First-principles data

- Ca3GaSn3 [C2/m, monoclinic]: DFT-r2SCAN incompressibility 44 GPa
- Ac6TeO12 [R-3, rhombohedral]: r²SCAN shifted to the HSE06 gap n(0) 1.93, high-frequency dielectric constant ε∞ 3.73, refractive index at 589 nm 1.96, birefringence in the long-wavelength limit 0.001, refractive-index anisotropy at 589 nm 0.001, Abbe number Vd 40
- CuZn2IrO6 [P21/c, monoclinic]: DFT-r2SCAN energy above the hull (EAH) 66 meV/atom, atomisation energy per atom 4.15 eV/atom, ρ 7.66 g/cm3, formation energy per atom including spin-orbit coupling -1.057 eV/atom, cohesion energy calculated with SO coupling 4.08 eV/atom
- PbMn2Br6, Te_{Br} defect (next to 3 Mn) in a sheet, 1 in every 18 substituted: DFT-r2SCAN total spin magnetic moment of the cell 29 μB, max. atomic spin moment ms 4.624 μB
- zircon ScVO4: DFT-r2SCAN ρ 3.747 g/cm3, average nearest-neighbour interatomic distance 1.778 Å, lattice constant a 6.798 Å, c lattice constant 6.132 Å, average distance from Sc to its 8 nearest neighbors 2.251 Å; vs expt.: density = 3600 kg/m³, a = 6.78, c = 6.12 Å (diffraction)
- MnGe2F6 [P21/c], at 300 K: r²SCAN+U a-axis lattice thermal conductivity 1.0 W/m-K, lattice thermal conductivity along the b axis 0.69 W/m-K, lattice thermal conductivity along [001] 1.4 W/m-K
- Sr4Bi2O [I4/mmm, tetragonal], Va_{Bi} defect: r²SCAN+rVV10 with HSE06 band edges (remark: By its imaginary polar vibration the perfect crystal would distort at 0 K, and these numbers are for the undistorted form) emission FWHM at room temperature for electron capture in charge state +2 0.36 eV
- BaSr4Fe5O15 [P4/mmm, tetragonal]: r²SCAN+U Js 0.80 T, spin polarisation P(EF) 90 %
- Cu2AgAu2 [P4/mbm, tetragonal]: DFT-r2SCAN volume-normalized absorption cross section of a small nanosphere in water (400–700 nm) 24 μm²/μm³, volume-normalized absorption cross section of a small nanosphere in water (700–1350 nm) 3.0 μm²/μm³
- (0001) LaMg6Zn4 surface [P-6m2, hexagonal]: DFT-r2SCAN surface energy σ 0.99 J/m²
- (10-11) MoOs4B5 surface [P-6m2, hexagonal]: DFT-r2SCAN surface energy σ 3.19 J/m²
- CsKFeCl4 [P21, monoclinic]: r²SCAN+U+rVV10 Fe–Cl nearest-neighbor distance 2.28 Å, K–Cl nearest-neighbor distance 3.14 Å, Cs–Cl nearest-neighbor distance 3.39 Å
- clinopyroxene ZnSiO3, Va_{Zn} defect, 4e Wyckoff site, (x, y, z) = (0, 0.77, 0.25): r²SCAN with HSE06 band edges emission FWHM at room temperature for electron capture in charge state -1 0.82 eV
- Y2ScAlN4 [C2/m, monoclinic], +2% axial strain in the [010] direction: SCAN calculated minimum direct energy gap 1.675 eV
- K3YLu2Te6 [C2/m, monoclinic]: r²SCAN-L hole effective mass mh* harmonically averaged over directions 0.370 mₑ, enthalpy of mixing ΔH_mix from the R-3m end members KLuTe2 and KYTe2 0.371 meV/atom
- Ba4Ag2Mn2O2(AsO3)(AsO4)3 [P1, triclinic]: r²SCAN+U n-type DOS effective mass 5.3 mₑ, 300 K effective density of conduction-band states NC 3.1e+20 cm⁻³, E(next same-spin CB) − E(lowest CB) 0.14 eV, spin splitting between the conduction band edges 1.44 eV, hole effective mass mp* 4.0 mₑ, effective hole mass for density of states calculations 3.1 mₑ
- Ca2Cu3ZnP4 [P-4m2, tetragonal]: DFT-r2SCAN EFG Vzz (Ca) 0.77 ×10²¹ V/m², EFG asymmetry parameter η at the Ca site 0.38, magnitude of e²qQ/h at the Ca site 0.765 MHz, highest Ca NQR frequency 0.161 MHz, EFG Vzz (Zn) -0.59 ×10²¹ V/m², EFG asymmetry parameter η at the Zn site 0.00
- (111) MnFe6Si surface [Cmmm, orthorhombic]: DFT-r2SCAN surface energy σ 2.42 J/m²
- Y3Cu4Ge4 [Immm, orthorhombic]: DFT-r2SCAN incompressibility 106 GPa
- NaAg5Br8 [I-4, tetragonal]: r²SCAN+rVV10 spectral position of the reflectivity minimum 650 nm, dip reflectance 3 %
- SrMg8Al4 [I4/mmm, tetragonal]: DFT-r2SCAN (remark: metallic, and in good metals electrons carry most of the heat) B/G 1.55, longitudinal sound velocity 6.24 km s⁻¹, shear wave velocity 3.68 km s⁻¹, mean acoustic wave velocity 4.07 km s⁻¹, TD 433 K, minimal lattice thermal conductivity (k_min) 0.96 W/m-K
- Rb3Cr2NpSe6 [C2/m]: r²SCAN+rVV10 Js 0.36 T
- Mn2TiSi [Fm-3m]: DFT-r2SCAN largest atom-resolved magnetic moment 1.33 μB, Js 0.49 T, magnitude of the spin polarisation P at the Fermi energy 100 %
- Y4CNSe2 [P2/m]: DFT-r2SCAN stiffness matrix element C46 13.7 GPa